Calculated properties

r2SCAN+rVV10 gives C₁₀H₁₀F₂O₄S₂ (space group P-1, #2) a calculated direct band gap of 4.17 eV.
HSE06 hybrid DFT gives W₂CuYO₈ (space group P2/c, #13) a calculated direct band gap of 2.62 eV, a calculated SOC-corrected band gap of 2.42 eV, a density ρ of 7.21 g/cc and an energy relative to competing phases of 48 meV/atom.
HSE06 hybrid DFT predicts that Li₄P₂O₇ (space group C2/c, #15) has a calculated direct band gap of 7.62 eV and a calculated SOC-corrected band gap of 7.55 eV.
HSE06 hybrid DFT gives ordered Ba₀.₂₅Ca₀.₇₅Se (space group P4/mmm, #123) a calculated direct band gap of 2.80 eV, a calculated SOC-corrected band gap of 2.63 eV and a calculated lowest direct bandgap including spin-orbit interaction of 2.63 eV.
When GeP (C2/m) is measured, the band gap is 0.9 eV. OFR2 gives monoclinic GeP a calculated direct band gap of 0.91 eV.
HSE06 hybrid DFT gives Cd5OS4 (space group I-4m2) a calculated direct band gap of 1.80 eV and a calculated SOC-corrected band gap of 1.78 eV.
HSE06 hybrid DFT gives InHg₂NaS₄ (space group I-42m, #121) a calculated direct band gap of 1.57 eV, a calculated SOC-corrected band gap of 1.57 eV and a calculated lowest direct bandgap including spin-orbit interaction of 1.57 eV.
HSE06 hybrid DFT predicts that LaMo2SbO9 (space group C2/c) has a calculated direct band gap of 4.37 eV and a calculated SOC-corrected band gap of 4.32 eV.
r2SCAN+D4 predicts that wurtzite-derived Zn₂PN₃ has a calculated direct band gap of 3.92 eV.
HSE06 hybrid DFT gives Lu₄Li₄K₂O₉ (space group C2/m, #12) a calculated direct band gap of 5.29 eV, a density ρ of 6.46 g/cc and an energy relative to competing phases of 14 meV/atom.
HSE06 hybrid DFT predicts that NiTi2O2(PO4)2 (space group P21/c) has a calculated direct band gap of 4.66 eV.
HSE06 hybrid DFT predicts that GeSi2As3 (space group C2/m) has a calculated direct band gap of 1.43 eV and a calculated SOC-corrected band gap of 1.32 eV.
HSE06 hybrid DFT predicts that Ba2CoUO6 (space group Fm-3m) has a calculated direct band gap of 2.98 eV and a calculated SOC-corrected band gap of 2.73 eV.
HSE06 hybrid DFT gives Rb₃AcB₂O₆ (space group P-3m1, #164) a calculated direct band gap of 4.34 eV, a calculated SOC-corrected band gap of 4.35 eV and a calculated lowest direct bandgap including spin-orbit interaction of 4.35 eV.
Measurements on ZnS (cubic, F-43m) find a band gap of 3.8 eV (single crystal). Measurements on ZnS (zincblende, F-43m) find a band gap of 3.66 eV (300 K). HSE06 hybrid DFT predicts that 9R-ZnS (space group R3m) has a calculated direct band gap of 3.42 eV and a calculated SOC-corrected band gap of 3.40 eV.
HSE06 hybrid DFT gives Cr3(PO4)2 (space group P-1) a calculated direct band gap of 4.50 eV.
HSE06 hybrid DFT gives Tl2SnCl5F (space group I4mm) a calculated direct band gap of 4.19 eV, a calculated SOC-corrected band gap of 3.70 eV and a calculated lowest direct bandgap including spin-orbit interaction of 4.19 eV.
HSE06 hybrid DFT gives CsAgRhF6 (space group P312) a calculated direct band gap of 1.65 eV.
r2SCANh predicts that AgSbTe (space group Pnma, #62) has a calculated direct band gap of 0.21 eV, a density ρ of 5.94 g/cc and an energy relative to competing phases of 15 meV/atom.
HSE06 hybrid DFT predicts that Er₅C₂Br₉ (space group P2₁/c, #14) (remark: 4f levels left out) has a calculated direct band gap of 1.46 eV.
r2SCAN meta-GGA gives Ga₃Os (space group P4₂/mnm, #136) a calculated direct band gap of 1.10 eV and a calculated SOC-corrected band gap of 0.88 eV.
r2SCAN meta-GGA gives La₂O₄ (space group Amm2, #38) a calculated direct band gap of 3.58 eV.
r2SCAN+rVV10 gives Rb2NdErTe4 (space group P2/m) (remark: 4f levels left out) a calculated direct band gap of 1.53 eV.
r2SCAN+U+rVV10 predicts that FeAgRb₂Br₆ (space group Fm-3m, #225) has a calculated direct band gap of 0.70 eV.
r2SCAN meta-GGA gives CsRbCeF6 (space group P-31c) a calculated direct band gap of 3.54 eV.
HSE06 hybrid DFT predicts that PdTa₂Se₂S₄ (space group C2/m, #12) has a calculated direct band gap of 0.64 eV, a calculated SOC-corrected band gap of 0.41 eV and a calculated lowest direct bandgap including spin-orbit interaction of 0.65 eV.
HSE06 hybrid DFT predicts that Ca5CoO6 (space group C2/m) has a calculated direct band gap of 4.31 eV.
HSE06 hybrid DFT predicts that Y₃NS₃ (space group P2₁/c, #14) has a calculated direct band gap of 3.26 eV and a calculated SOC-corrected band gap of 3.19 eV.
r2SCAN+D3 predicts that NaSi3BO8 (space group P-1) has a calculated direct band gap of 6.20 eV.
HSE06 hybrid DFT predicts that BiAs2S4 (space group P1) has a calculated direct band gap of 1.95 eV, a calculated SOC-corrected band gap of 1.36 eV and a calculated lowest direct bandgap including spin-orbit interaction of 1.48 eV.
G0W0@PBE predicts that yellow-phase SnCsI₃ (r2SCAN+rVV10 optimized structure) has a calculated direct band gap of 3.27 eV.
r2SCAN meta-GGA predicts that Cd3PuO6 (space group R-3) has a calculated direct band gap of 1.04 eV and a calculated SOC-corrected band gap of 0.67 eV.